{"compound": "MgMo2O4", "space_group": "Fd-3m", "system": "at 9 GPa", "method": "HSE", "electronic density of states near the Fermi level (within about 0.4 eV) [states/eV per atom]": 0.317}
{"compound": "FeNiZn2", "space_group": "P4mm", "system": "Mn substituting for Fe, 1 in 8", "method": "GGA-PBEsol", "electronic density of states near the Fermi level (within about 0.4 eV) [states/eV per atom]": 0.592, "spin polarization around the Fermi energy [%]": -10.88, "total spin moment per cell [μ_B]": 20.86, "maximum spin magnetic moment on a single atom [μ_B]": 2.586}
{"compound": "tetragonal LaCoNb2O7Br", "space_group": "P4/mmm, No. 123", "system": "+1.5% biaxial strain in the (001) plane, other dimensions held", "method": "TASK", "electronic density of states near the Fermi level (within about 0.4 eV) [states/eV per atom]": 0.241, "spin polarization around the Fermi energy [%]": -97.21, "maximum spin magnetic moment on a single atom [μ_B]": 2.702}
{"compound": "triclinic Hf2S2SeTe", "space_group": "P1, No. 1", "system": "neutral interstitial Li atom (Li_i), 24-atom cell", "method": "r²SCAN-L", "electronic density of states near the Fermi level (within about 0.4 eV) [states/eV per atom]": 0.276}
{"compound": "VMnCo4Ga2", "space_group": "R3m", "system": "R3m order with 75% unlike pairs", "method": "r²SCAN", "remark": "doubtful", "electronic density of states near the Fermi level (within about 0.4 eV) [states/eV per atom]": 0.509, "spin polarization around the Fermi energy [%]": 35.85, "maximum spin magnetic moment on a single atom [μ_B]": 3.302, "E − E(R-3m order, 100% unlike pairs) [meV atom⁻¹]": 31.33}
{"compound": "L12 CrPt3", "space_group": "Pm-3m", "method": "MS-B86bl", "electronic density of states near the Fermi level (within about 0.4 eV) [states/eV per atom]": 1.012, "spin polarization around the Fermi energy [%]": 53.65, "maximum spin magnetic moment on a single atom [μ_B]": 2.924, "experiment": "ordered moment = 2.88 μB (for Cr, polarized neutron diffraction)"}
{"compound": "monoclinic La4SiAs2Se", "space_group": "P2/m, No. 10", "method": "r²SCAN+SOC", "remark": "doubtful: the average over energy may be far from the value at the Fermi level itself, and can even change the other way", "electronic density of states near the Fermi level (within about 0.4 eV) [states/eV per atom]": 0.258}
{"compound": "monoclinic Ti3VCr2N6", "space_group": "C2/m, No. 12", "method": "r²SCAN+rVV10", "electronic density of states near the Fermi level (within about 0.4 eV) [states/eV per atom]": 0.427, "spin polarization around the Fermi energy [%]": 9.79, "maximum spin magnetic moment on a single atom [μ_B]": 2.380}
{"compound": "orthorhombic CuCoGaO4", "space_group": "Imma, No. 74", "method": "WC", "remark": "not the ground state", "electronic density of states near the Fermi level (within about 0.4 eV) [states/eV per atom]": 0.638, "spin polarization around the Fermi energy [%]": -7.29, "maximum spin magnetic moment on a single atom [μ_B]": 2.566}
{"compound": "tetragonal Nb3In", "space_group": "P4/mmm, No. 123", "system": "neutral Nb vacancy defect (Vac_Nb) (14-fold site), 32-atom cell", "method": "r²SCAN+D3(BJ)", "electronic density of states near the Fermi level (within about 0.4 eV) [states/eV per atom]": 0.669}
{"compound": "tetragonal MgY2Sc", "space_group": "P4mm, No. 99", "method": "GGA-PBEsol", "electronic density of states near the Fermi level (within about 0.4 eV) [states/eV per atom]": 1.382}
{"compound": "orthorhombic ordered WSi0.75Ge1.25", "space_group": "Imm2, No. 44", "system": "at 5 GPa", "method": "GGA-PBEsol", "electronic density of states near the Fermi level (within about 0.4 eV) [states/eV per atom]": 0.206}